DFT results

With r2SCAN, we obtain for WMoCAl (P3m1, no. 156) an atomic volume of 13.1 A^3/atom.

With r2SCAN, we obtain for ZrOSe (P2₁3, no. 198) a net magnetization of 0.00 μB per atom.

Calculations on β-TiCl₃ with r²SCAN+rVV10 yield a net magnetization of 0.00 μB per atom.

With EAM (force field), we obtain for TiCu₂Al (Fm3̄m, no. 225) (pressure: 8 GPa) an atomic volume of 13.4 A^3/atom. Measurements on TiCu2Al (Fm-3m) at ambient pressure find a volume of 13.66 Å³/atom (diffraction).

Calculations on Hg₂ZnF₄ (C2/c, no. 15) with r²SCAN+rVV10 yield an E_form of -1.84 eV per atom.

Calculations on 10^15 cm⁻³ Li-doped CuI from growth at 150 °C and anion share 0.85 with HSE (33% exact exchange) defect energies in mass action yield a log10 p (cm^-3) of 20.17 and a dopant supersaturation of -0.420 eV.

With PBEsol, we obtain for CdP₂O₆ (P3̄1m, no. 162) (using the CdAs₂O₆ cell parameters) (remark: doubtful) a hole conductivity effective mass (directional harmonic mean) of 2.082 m_0.

With PBEsol, we obtain for RhCu (Pmmn, no. 59) an atomic volume of 12.6 A^3/atom.

Calculations on VW (Pm3̄m, no. 221) with PBE (remark: doubtful: it includes the strain energy of another functional's geometry) yield an enthalpy of mixing ΔH_mix with respect to pure Im3̄m vanadium and Im3̄m tungsten of -76.05 meV per atom.

With r2SCAN, we obtain for LaIn₃ (Pm3̄m, no. 221) a net magnetization of 0.00 μB per atom.

With r2SCAN, we obtain for AcPtAu (P-6m2) a theoretical density of 13.51 g/cm^3, a cohesive energy of 5.21 eV per atom and an electronic DOS g(EF) of 0.47 per eV per atom.

With PBE, we obtain for C40 CrSi₂ (P6₂22, no. 180) a bulk modulus B of 196 GPa. Experiment gives it a bulk modulus of 172 GPa (single crystal).

Calculations on half-Heusler NbFeBi with PBEsol yield a low-frequency dielectric constant of 46.2.

With revPBE, we obtain for NbIr₃ (Pm3̄m, no. 221) (using the HfIr₃ cell parameters) a frequency of the lowest Γ-point optical mode (negative values denote imaginary frequencies) of 121.0 cm⁻¹.

With r²SCAN+D4, we obtain for HClO (I-4) a net magnetization of 0.00 μB per atom.

With PET-OMAD-S (machine-learned potential), we obtain for pyrite-type RuS₂ a polycrystalline longitudinal sound velocity of 7.246 km/s, a speed of sound (shear waves, polycrystal) of 4.348 km/s and an elastic Debye temperature θD of 587.7 K.

Calculations on Cs₂PtC₂ (P3̄m1, no. 164) with PBE yield a frequency of the lowest Γ-point optical mode (negative values denote imaginary frequencies) of 26.11 cm⁻¹.

With r2SCAN, we obtain for TiNb2N3 (P-6m2) a frequency of the lowest Γ-point optical mode (negative values denote imaginary frequencies) of 162.1 cm⁻¹, an ab-plane electron-phonon resistivity at 300 K of 42.62 micro-ohm cm, a phonon resistivity ρph parallel to c at T = 300 K of 194.9 micro-ohm cm, an e-ph coupling constant of 0.470 and an electron mean free path at 300 K of 6.316 nm.

Calculations on As substituting for S in wurtzite MgS (P63mc) (2.78% As) with SCAN yield a net spin magnetic moment per cell of 1 μB and a highest spin magnetic moment among all atomic sites of 0.325 μB.

With PBE, we obtain for Li₂MgSn (F4̄3m, no. 216) a theoretical density of 3.31 g/cm^3, an energy relative to the most stable decomposition products of -37 meV per atom, a cohesive energy of 2.33 eV per atom and an electronic DOS g(EF) of 0.10 per eV per atom.

Calculations on rock-salt NaCl (Fm3̄m, no. 225) ((001) plane strained biaxially by -0.75%) with PBEsol yield a frequency of the lowest Γ-point optical mode (negative values denote imaginary frequencies) of 164.9 cm⁻¹.

Calculations on B1 ZrN with PBEsol yield a theoretical density of 7.410 g/cm^3, a ⟨dNN⟩ of 2.276 Å, an a of 4.552 Å and an avg. distance from N to its 6 NNs of 2.276 Å. Experiment gives it a density of 7.35 g/cm³ (cubic, theoretical density) and a = 4.57 Å.

Calculations on Pr₂InGaO₆ (R3̄, no. 148) with r2SCAN yield a theoretical density of 7.32 g/cm^3 and an energy relative to the most stable decomposition products of 43 meV per atom.

With PBEsol, we obtain for BaMg₂P₂ (P3̄m1, no. 164) a frequency of the lowest Γ-point optical mode (negative values denote imaginary frequencies) of 105.7 cm⁻¹, a lattice thermal conductivity at 300 K, averaged over x, y and z of 5.943 W m⁻¹ K⁻¹, a κ_lat ⊥ c at 300 K of 6.411 W m⁻¹ K⁻¹, a c-axis lattice thermal conductivity at 300 K of 5.007 W m⁻¹ K⁻¹ and a mean κ_lat of the monoisotopic crystal at T = 300 K of 6.021 W m⁻¹ K⁻¹.

Calculations on MgZnO2 (Pmc21) (+3% uniaxial strain along [100]) with PBEsol yield a low-frequency dielectric constant of 7.8.

With PBEsol, we obtain for zinc-blende GaAs (F-43m) (at 6 GPa) a bulk modulus B of 97 GPa. Experiment gives GaAs (cubic, F-43m) at ambient pressure a bulk modulus of 75 GPa.

With the Bethe-Salpeter equation (on r²SCAN's bands), we obtain for ScOCl (Cmcm, no. 63) a Bethe-Salpeter binding energy Eb of the first singlet exciton of 1.183 eV, an energy offset ΔE of the lowest optically bright exciton from the lowest singlet state of 11 meV, a splitting between the lowest singlet and the first non-dark singlet of 11 meV, a total oscillator strength f_tot of the first bright exciton of 1.87 per nm³, a f_osc (first bright exciton, optimal polarization) of 5.6 per nm³ and a ΔEST of 126.7 meV.

Calculations on BaAgSn (P6₃/mmc, no. 194) with r²SCAN+rVV10 yield an atomic volume of 32.3 A^3/atom.

With r²SCAN+rVV10, we obtain for 1T-Sc₂CCl₂ an atomic volume of 18.0 A^3/atom.

With r2SCAN, we obtain for NbCo₂Ni (Ama2, no. 40) an E_form of -0.13 eV per atom.

Calculations on Co₂FeCl₇ (P1, no. 1) with r²SCAN+U yield a maximum magnetic moment on an individual atom of 4.02 μB, a net magnetization of 0.00 T and a ferromagnetic stabilization energy relative to the lowest competing magnetic order of -2 meV per magnetic atom.

With PBEsol, we obtain for AlB2-type HfB₂ (P6/mmm, no. 191) a bulk modulus B of 264 GPa. Measurements on it find a bulk modulus of 282 GPa (powder, radial X-ray diffraction under pressure).